Computed values

At the r2SCAN level, Ta₂FeCo₉ (P4/mmm) shows an ωp of 3.34 eV, a vF,rms of 3.36 ×10⁵ m/s, a ρ0 × λ of 16.8 ×10⁻¹⁶ Ω m², a smallest principal plasma frequency of 2.67 eV, a largest principal value of ωp of 3.63 eV and a ρλ product along the best axis of 13.6 ×10⁻¹⁶ Ω m².
As measured, unstrained Ga2PAs (alloy, F-43m) has a band gap of 2.0 eV (300 K). At the PBEsol level, CuAu-ordered Ga₂PAs (ε_biax = +2% in the (001) plane, all other strains zero) shows a calculated band gap Eg of 0.72 eV.
According to r2SCAN, an O_N center (next to 1 Hf and 5 Ti) in HfTi₅N₄ (P1̄) (1 out of 12) has a substitutional energy of -1.21 eV.
According to HSE06, Cu3Zn(OH)6Cl2 (P-3m1) has a largest unsigned sphere-projected magnetic moment among copper sites of 0.76 μB.
At the r2SCAN level, CuMg₂AlSe₄ (I4̄2m) shows an electron DOS mass mde of 0.19 mₑ, an effective density of states in the conduction band at room temperature of 2.1e+18 per cm³, a gap to the next-higher conduction band of 0.53 eV, a mh of 3.3 mₑ, a density of states effective mass of holes of 3.8 mₑ and a 300 K effective density of valence-band states NV of 1.9e+20 per cm³.
According to r2SCAN+rVV10, AlSiS3 (P-31m) (at 300 K) has a median heat-carrier MFP of 59 nm, a median speed of heat-carrying phonons of 4.5 km s⁻¹ and a median relaxation time of heat-carrying phonons of 9.6 ps.
According to r2SCAN+rVV10, RbInSe₂ (C2/c) has a splitting of the top two valence bands of 0.00 eV.
According to SCAN+rVV10, a two-dimensional crystal of HgPtCl₆ (C2/m) (thickness of 2 layers) has a cleavage energy Ecl of 0.25 J m⁻².
At the HSE06+BSE level, AsOF (Cc) (at 4 GPa) shows a lowest direct exciton binding energy of 0.727 eV, a lowest bright exciton energy of 4.659 eV and a n_BSE(589 nm) of 2.033.
At the r2SCAN + spin-orbit coupling level, n-type carriers in AlSiS (R3̄m) (remark: The undoped crystal's own electrons and holes change the coefficient by 10 μV/K or more up to 10¹⁸ per cm³ at 900 K, and the second set's often at heavier doping and lower temperature too. Those values hang on the gap, and on giving electrons and holes the same relaxation time. r2SCAN usually makes a gap too narrow. HSE06 gives these bands a gap of 1.47 eV) shows a thermoelectric power (TEP) at 900 K with doping of 1e+18 per cubic centimetre of -636 μV K⁻¹, a thermoelectric power (TEP) at 900 K with doping of 1e+19 per cubic centimetre of -485 μV K⁻¹, a thermoelectric power (TEP) at 900 K with doping of 1e+20 per cubic centimetre of -290 μV K⁻¹ and a thermoelectric power (TEP) at 900 K with doping of 1e+21 per cubic centimetre of -117 μV K⁻¹.
At the r2SCAN level, Nb₆VW₂ (C2/m) shows a L* value of 81, an a* of 1, a yellowness (b*) of 1 and a C*ab of 1.
According to r2SCAN, Mg₂Ni₃As (P6₃/mmc) has a real part of the dielectric constant at a wavelength of 633 nm of -0.50 and an imaginary dielectric function ε2(633 nm) of 16.
At the r2SCAN+U and HSE06 level, orthorhombic YFeO3 (Pnma) shows a frequency of the highest polar LO mode of 673 cm⁻¹.
At the PBEsol+DMFT at 600 K with a fixed double counting, paramagnetic level, Mn₃Al₄Si₂ (C2) shows a paramagnetic DMFT band gap of 0.0 eV, a mass enhancement m*/m from DFT+DMFT of 1.73, a linear specific-heat coefficient γ (DMFT, per f.u.) of 52.9 mJ/(mol K²), a maximum root-mean-square z component of the instantaneous local moment in DMFT of 2.11 μB and a max. long-lived local moment mz (DMFT, PM phase) of 0.91 μB.
At the r2SCAN+rVV10 level, glassy SiAlCaOx (Si:Al:Ca = 51:27:22) (remark: a learned potential made the glass) shows an optical dielectric constant of 2.53 and a static dielectric constant of 6.90.
According to r2SCAN+rVV10, KTbGeS₄ (P2₁) (temperature: 600 K) has a frequency ω at which the normalized cumulative κL of 100 nm grains reaches 50% of 35 cm⁻¹ and a frequency ω at which the normalized cumulative κL of 100 nm grains reaches 90% of 132 cm⁻¹.
At the r2SCAN level, Ru₂PtAl₃ (Cmmm) (pressurized to 3 GPa) shows a lowest zone-center optical phonon frequency (negative if imaginary) of 115.3 cm⁻¹.
According to r2SCAN+rVV10, CaPb2S3 (Immm) has an E_above_hull of 15 meV atom⁻¹, a crystal binding energy relative to isolated atoms of 4.20 eV atom⁻¹, a ρ_calc of 6.04 g/cm^3 and a spin-orbit-corrected formation energy per atom of -1.178 eV atom⁻¹.
According to AM05, MoRu2 (C2/m) (+3% uniaxial strain along [100]) has a calculated band gap Eg of 0.00 eV.
According to r2SCAN+rVV10 with HSE06 band edges, I on Se's site in Bi4(P2Se6)3 (P-1) (site 2i at 0.39 0.83 0.93, in the growth that favours it most) (remark: further charges may be stable) has a formation energy for EF in the middle of the band gap of 1.27 eV.
At the r2SCAN level, SrIr₄B₄ (P4₂/n) shows a magnitude of CQ(B) of 1.41 MHz and a maximum boron nuclear quadrupole resonance (NQR) frequency of 0.758 MHz.
At the r2SCAN level, TiRh₃ (Pm3̄m) (ε_biax = +3.6% in the (110) plane, all other strains zero) shows an average nearest-neighbor distance of 2.705 Å, a minimum first-shell coordination distance d_min of Ti of 2.705 Å and a largest Ti–ligand distance in the first coordination shell of 2.802 Å.
According to r2SCAN, Ru₂Si (Pnma) has a λe-ph of 0.45, a partial λ of the lowest three phonon branches relative to λ_tot of 19 %, a superconducting transition temperature of 0.83 K, a Tc^aniso of 0.86 K, a Tc^McMillan of 0.95 K and an Allen-Dynes superconducting critical temperature of 0.97 K.
According to r2SCAN with HSE06 band edges, an Alᵢ center in beta-Ga₂O₃ (C2/m) (at the allowed chemical potentials that minimize its formation energy) (remark: further charges may be stable) has a formation energy for EF in the middle of the band gap of 0.20 eV.
According to r2SCAN+U, Fe₁₀OF₁₉ (P1) has an E_above_hull of 15 meV atom⁻¹ and a ρ_calc of 4.28 g/cm^3.
According to PBEsol, RbNaCu₂Se₂ (P3̄m1) has a K0 of 41 GPa.
According to r2SCAN, Fe₅Pd₆Pt (Immm) has a ρ × λ (worst axis) of 14.4 ×10⁻¹⁶ Ω m² and a current spin polarization of 70 %.
At the r2SCAN+U+rVV10 level, RbSrFeBr₅ (C2/c) shows a Rb 4p PDOS per atom integrated over occupied states of 6.0, a rubidium 4p band centre (filled states only, valence band top at zero) of -9.66 eV, a Fe 3d PDOS per atom integrated over occupied states of 6.2, an iron 3d band centre (filled states only, valence band top at zero) of -3.67 eV, a Br 4p PDOS per atom integrated over occupied states of 5.7 and a bromine 4p band centre (filled states only, valence band top at zero) of -1.75 eV.
According to r2SCAN+rVV10, aluminate sodalite Ca₄Al₆O₁₂S has a shear modulus of 30 GPa and a Young modulus of 82 GPa.
According to r2SCAN+U, ZnFeRhO₄ (Imma) (temperature: 600 K) has a median heat-carrier MFP of 66 nm, a median speed of heat-carrying phonons of 3.1 km s⁻¹ and a median relaxation time of heat-carrying phonons of 19 ps.
According to DSH, Hf3PtS7Se (P3m1) has a calculated min. direct gap of 2.130 eV.
According to r2SCAN, LiMgPdSn (F4̄3m) has an unscreened Drude plasma energy of 6.55 eV, a lowest plasmon energy of 1.96 eV, an above-plasmon transparency window width of 0.23 eV, a solar absorptance αs (opaque) of 35 %, a visible transmittance T_vis at a film thickness of 10 nm of 75 % and a mean imaginary part of the interband dielectric function from 800 to 2500 nm of 6.2.